Computed values

Compound	Space group	System	Functional	Remark	Result
orthorhombic Ca3TaN3 (calcium tantalum nitride)	Cmcm, #63	-	DFT (r2SCAN)	-	cell volume per atom 17 A^3/atom
Cs2CeYSe4	P-3m1	-	r2SCAN+rVV10	-	hull distance 5 meV per atom; cohesive energy per atom 4.66 eV atom⁻¹; ρ 5.05 g/cm³
tetragonal V-Mn-Co compound VMn3Co4	I4/mmm, #139	-	DFT (r2SCAN)	-	elastic constant C11 352 GPa; elastic constant C12 62.1 GPa; elastic constant C13 122 GPa; elastic constant C33 285 GPa; elastic constant C44 145 GPa; elastic constant C66 82.9 GPa
Pd2GeSi	Pmc21	-	WC	doubtful: it includes the strain energy of another functional's geometry	formation energy per atom -0.5 eV atom⁻¹
B2 InLa	-	-	DFT (r2SCAN)	metallic, and in good metals electrons carry most of the heat	Wiedemann–Franz electronic thermal conductivity at 300 K 16 W/mK; ratio of bulk modulus to shear modulus 2.33; longitudinal speed of sound 3.46 km s⁻¹; shear sound velocity 1.81 km s⁻¹; average sound speed v_avg 2.02 km s⁻¹; Debye temperature θ_D 192 K; κ_min 0.40 W/mK
tetragonal CaSn2S3 (calcium tin sulfide)	I4/mmm, #139	-	HSE06 + spin-orbit coupling	-	Seebeck coefficient S_a of the undoped material at 300 K 227 μV/K; Seebeck coefficient S_a of the undoped material at 600 K 110 μV/K; Seebeck coefficient S_a of the undoped material at 900 K 75 μV/K; undoped c-axis Seebeck coefficient at 300 K 334 μV/K; undoped c-axis Seebeck coefficient at 600 K 80 μV/K
SnGe4Te4Se	R3m	start: r²SCAN	GW (G₀W₀@r2SCAN)	-	calculated band gap 0.9 eV
monoclinic C16H10Se4	P2_1/c, #14	-	r2SCAN+rVV10	-	mean Bader atomic volume of carbon 10.7 Å³; mean Bader atomic volume of hydrogen 6.4 Å³; mean Bader atomic volume of selenium 30.6 Å³
monoclinic Rb2Nd2HfS6 (rubidium neodymium hafnium sulfide)	C2/m, #12	-	r2SCAN+rVV10 shifted to the HSE06 gap	-	static index of refraction (electronic only) 2.21; high-frequency dielectric constant 4.87; real part of the complex refractive index at 589 nm 2.34; Δn(λ → ∞) 0.164; double refraction for 589 nm light 0.216; Abbe coefficient 12
I4/mmm La2O2Te(103)/F-43m GaSb(110)	-	-	r2SCAN+rVV10	-	work of interfacial separation 0.583 J/m²; smallest cross-interface atomic separation 1.98 Å; interface dipole Δ -1.51 eV
amorphous Ta39Al37Zr24 oxide	-	-	r2SCAN+rVV10	a learned potential made the glass; this method failed its lab check; its conductivities tend to be low	Allen–Feldman κ at 100 K 0.379 W/mK; Allen–Feldman κ at 150 K 0.540 W/mK; Allen–Feldman κ at 200 K 0.664 W/mK; Allen–Feldman κ at 250 K 0.756 W/mK; Allen–Feldman κ at 400 K 0.915 W/mK; Allen–Feldman κ at 500 K 0.967 W/mK
monoclinic Cd3ClF5	P2/m, #10	-	a hybrid's calculation of manganese's light (HSE06 ΔSCF on r2SCAN+U's structure, scaled to measurement)	-	Mn²⁺ emission energy 2.114 eV
monoclinic GaNbO4 (gallium niobium oxide)	C2/m, #12	gallium antisite on the niobium site	r2SCAN with HSE06 band edges	-	unpaired electron count at charge +1 1; unpaired electron count at charge 0 0.00; unpaired electron count at charge -1 1; unpaired electron count at charge -2 0.00
hexagonal ordered Ga0.5Al0.5Te	P-6m2, #187	-	r2SCAN + spin-orbit coupling	The undoped crystal's own electrons and holes change the coefficient by 10 μV/K or more up to 10¹⁸ per cm³ at 900 K, and the second set's often at heavier doping and lower temperature too. Those values hang on the gap, and on giving electrons and holes the same relaxation time. r2SCAN usually makes a gap too narrow. HSE06 gives these bands a gap of 1.10 eV	Seebeck coefficient S_a of the undoped material at 600 K -440 μV/K; Seebeck coefficient S_a of the undoped material at 900 K -330 μV/K; undoped c-axis Seebeck coefficient at 600 K 642 μV/K; undoped c-axis Seebeck coefficient at 900 K 462 μV/K
monoclinic C10H11CoNO8	P2_1, #4	-	r2SCAN+rVV10	-	hull distance 137 meV per atom; cohesive energy per atom 5.01 eV atom⁻¹; ρ 2.06 g/cm³
HgCdTe2	Pmn21	Hg vacancy	hybrid DFT (HSE06)	further charges may be stable	transition level ε(0/+2) measured from the VBM 0.07 eV; transition level ε(0/+2) measured down from the CBM 0.65 eV; transition level ε(-2/0) measured from the VBM 0.38 eV; transition level ε(-2/0) measured down from the CBM 0.34 eV
triclinic C16H34Cu2N8O2PtS4	P-1, #2	-	r2SCAN+rVV10	-	electron effective mass m_n* (density of states) 7.5 m_e; N_c at 300 K 5.1e+20 cm^-3; energy separation to the next conduction band of the same spin 0.12 eV; separation between the spin-up and spin-down conduction band minima 0.24 eV; effective mass of a hole (m*_h) 17 m_e; effective hole mass for density of states calculations 6.6 m_e
tetragonal Mg-Pd-In compound Mg4PdIn	I422, #97	-	HSE12s+SOC	-	calculated band gap 0.0 eV
Pm-3m BaZrO3(110)/F-43m CdS(110)	-	-	r2SCAN+rVV10	-	work of interfacial separation 1.16 J/m²; smallest cross-interface atomic separation 2.39 Å; interface dipole Δ -0.83 eV
rhombohedral Ca-La-Ni-Pt compound CaLa2Ni2Pt7	R-3m, #166	-	DFT (r2SCAN)	-	density of states at the Fermi level 0.49 per eV per atom
orthorhombic LiCeGe2 (lithium cerium germanide)	Pnma, #62	-	DFT (r2SCAN)	-	m(Ce) 0.99 μB
monoclinic MnP2O7	P2_1/c, #14	-	r2SCAN+U shifted to the HSE06 gap	-	direct absorption onset at α = 1 μm⁻¹ 3.70 eV; calculated E_onset − E_g 0.00 eV; direct absorption onset at α = 10 μm⁻¹ 3.84 eV; absorption coefficient at 589 nm from direct transitions 0.00 per μm; ideal PCE at 0.5 μm absorber thickness (direct transitions only) 0.5 %
cubic MnCoSb (manganese cobalt antimonide)	Fm-3m, #225	(111)-oriented surface, outermost layer a half-occupied layer of Mn, subsurface Co	DFT (r2SCAN)	-	surface energy averaged over both terminations 1.33 J/m²; mean direction-averaged surface stress (tensile positive) 0.5 N/m
orthorhombic ordered Mg0.75Zn0.25O	Cmmm, #65	missing zinc atom	r2SCAN with HSE06 band edges	-	transition level ε(-2/-1) measured from the VBM 1.36 eV; transition level ε(-2/-1) measured down from the CBM 3.92 eV